Simulation summary

Sc4In3YN8 (space group Pm) | PBEsol | hole mass (harmonic mean over directions) 0.595 m_e
WIr2Cu (space group P4/mmm) | PBEsol | calculated band gap 0.00 eV
(NO2)ClO4 (space group C2/c) | r²SCAN | density 2.26 g/cm³ | energy above competing phases 135 meV/atom | cohesive energy 2.85 eV/atom; vs lab value: density 2.2 g/cm³ (solid, single crystal)
ThAuGa (space group P6_3mc) | r²SCAN | density 12.11 g/cm³ | energy above competing phases -18 meV/atom | cohesive energy 4.84 eV/atom | states at Fermi level 0.11 per eV per atom
TmAu (space group Cmcm) | PBEsol | formation energy -0.93 eV/atom
CuHgTeBr (space group Pmma) | HSE06 | calculated band gap 1.86 eV
Janus SnSSe (space group P3m1) | PBE+D3(BJ) (remark: doubtful) | static dielectric constant 18.2
β-VO(PO4) (space group Pnma) | r2SCAN+rVV10 | calculated band gap 2.04 eV
RbClF4 (space group I4/mcm) | r2SCAN+rVV10 | formation energy -1.59 eV/atom
Pt2PdCoSi4 (space group Pm) | PET-OMat-S (machine-learned potential) | lowest optical phonon at the zone centre (negative if imaginary) 71.46 cm⁻¹
FeAu3 (space group Pm-3m) | PBE (remark: not the ground state) | lowest optical phonon at the zone centre (negative if imaginary) 68.00 cm⁻¹
InS (space group C2/m) | r2SCAN+rVV10 | volume 23.5 Å³/atom; vs lab value: InS (Pnnm): volume 23.29 Å³/atom (diffraction)
indium tellurate (space group P4_2/mnm) | HSE06 | calculated least direct gap 2.53 eV
Cs2BaHg2F4 (space group C2/m) | r2SCAN+rVV10 | density 6.01 g/cm³ | energy above competing phases 175 meV/atom | cohesive energy 3.49 eV/atom
RuAl2 (space group I4/mmm) | PBE | lowest optical phonon at the zone centre (negative if imaginary) 244.8 cm⁻¹
lanthanum aluminium oxide (space group Imma) | PBE | net magnetic moment 0.00 μB/atom
AcGaAlH (space group P3m1) | r²SCAN | volume 20.3 Å³/atom
KHgCd (space group Imm2) | r²SCAN | density 6.27 g/cm³ | cohesive energy 0.99 eV/atom | states at Fermi level 0.54 per eV per atom
La3In3SnTe7 (space group R3) | r2SCAN+rVV10 | net magnetic moment 0.00 μB/atom
Cs2SO4 (space group P-3m1) | PBE | density 3.81 g/cm³ | energy above competing phases 23 meV/atom | cohesive energy 4.26 eV/atom; vs lab value: Cs2SO4 (orthorhombic, Pnma): density 4.24 g/cm³ (293 K)
RbPd4S2 (space group Cmmm) | the learned potential PET-MAD, at its own relaxed structure and not DFT's | volume, as a learned potential alone relaxes it 19.91 Å³ per atom | formation energy, as a learned potential alone relaxes it -0.521 eV per atom | energy above rivals, as a learned potential alone relaxes it 34 meV per atom
Eu2SiO3S (space group C2/m) | r2SCAN+U, with Eu²⁺ and U = 5 eV | position of the lowest empty 4f level by r2SCAN+U 12.2 eV | position of the highest filled 4f level by r2SCAN+U 1.6 eV
PbFCl-type PbFI | PBEsol | elastic constant C33 13.89 GPa | elastic constant C44 9.88 GPa | Poisson's ratio (Hill average) 0.245 | longitudinal speed of sound in a polycrystal 2.193 km/s | transverse speed of sound in a polycrystal 1.274 km/s | elastic Debye temperature 141.7 K
Cs2Zr2O5 (space group C2/m) | HSE06 | calculated least direct gap 5.59 eV
RbLuTiO4 (space group P4/nmm) | PBE | net magnetic moment 0.00 μB/atom
Y2ZnSe4 (space group Fd-3m) | r²SCAN | net magnetic moment 0.00 μB/atom
B2CTe (space group P3m1), two-dimensional structure, 3-layer slab | rev-vdW-DF2 (remark: doubtful) | cleavage energy 0.57 J/m2
Tl2InGaTe4 (space group I-42m) | r2SCAN+rVV10 | volume 31.8 Å³/atom
Hg5Al2I2Br6 (space group P-1) | r2SCAN+D4 | density 5.90 g/cm³ | energy above competing phases -1 meV/atom
stannite Cu2ZnSiTe4 (space group I-42m) | a calculation of effective masses (r2SCAN on HSE06's structure, without spin-orbit coupling) | mean hole mass 0.455 mₑ | density-of-states mass of the electrons 0.384 mₑ | electron mass in the lightest direction 0.21 mₑ | electron mass in the heaviest direction 0.29 mₑ | electrons' distance to the next band at their edge 1.09 eV | density-of-states mass of the holes 1.005 mₑ
BaAl2ThO6 (space group P4/mmm) | r²SCAN | density 7.70 g/cm³ | cohesive energy 6.72 eV/atom
Mn2ScOsO6 (space group R3) | r2SCAN+U | net magnetic moment 0.70 μB/atom